Simulation summary

rhombohedral ordered In0.2Ga0.8P0.4Sb0.6 [No. 160] was studied in GGA-PBEsol, where its elastic-constant Debye temperature TD equals 280.0 K.
Within r²SCAN, C14 WBe2 [P63/mmc] is found to have a cell volume per atom of 10 Å3/atom.
Within r²SCAN, orthorhombic ZrRh6Ga5 [No. 65] is found to have a principal EFG component Vzz at the Zr site of -0.24 ×10²¹ V/m², an asymmetry parameter of the electric field gradient at Zr of 0.37, a Zr NQCC (absolute value) of 1.01 MHz and a Zr NQR frequency ν_NQR (highest line) of 0.297 MHz.
Within r2SCAN+rVV10, orthorhombic PbLuMn2Te8 [No. 38] is found to have a 633 nm reflectivity contrast between light polarizations of 5 points and an a* minus b* in the CIE L*a*b* colour space of 10.
amorphous Si78Mg22 oxynitride with 44% N was studied in r2SCAN+rVV10 (remark: a learned potential made the glass), where its mass density (ρ) equals 2.811 g/cm3, its E equals 149.059 GPa, its average cation CN equals 4.132, its avg. bond length equals 1.782 Å and its formation energy per atom equals -2.083 eV/atom.
Ba5Ga6 [P63/mcm] was studied in r²SCAN, where its formation energy per atom equals -0.5 eV/atom.
orthorhombic U2Nb3Ge4 [No. 62] was studied in r²SCAN, where its U 6d orbital occupancy per atom equals 2.9, its EF-referenced center of mass of the occupied U 6d partial DOS equals -2.78 eV, its U 5f orbital occupancy per atom equals 2.9, its EF-referenced center of mass of the occupied U 5f partial DOS equals -0.60 eV, its Nb 4d orbital occupancy per atom equals 4.2 and its EF-referenced center of mass of the occupied Nb 4d partial DOS equals -2.09 eV.
Within r²SCAN, tetragonal Ti5Mn4In [No. 123] is found to have a reflection dip wavelength λ_dip of 470 nm and a minimum reflectance of the dip of 51 %.
Within r²SCAN, orthorhombic MgSn2O5 [No. 63] is found to have a stiffness coefficient c44 of 69.6 GPa, a stiffness coefficient c55 of 78.7 GPa and a stiffness coefficient c66 of 36.7 GPa.
Within GW (G₀W₀@r2SCAN), rhombohedral ordered Cd0.8Zn0.2Te [No. 160] is found to have a calculated Eg of 1.8 eV. As measured, Cd0.8Zn0.2Te (alloy, F-43m) has a band gap of 1.57 eV (300 K, optical transmission cut-on).
Within HSE, orthorhombic Pd3Se2 [No. 63] is found to have a calculated Eg of 0.0 eV.
Within r2SCAN+rVV10, triclinic C8H14O4 [No. 1] is found to have a calculated smallest direct gap of 5.67 eV.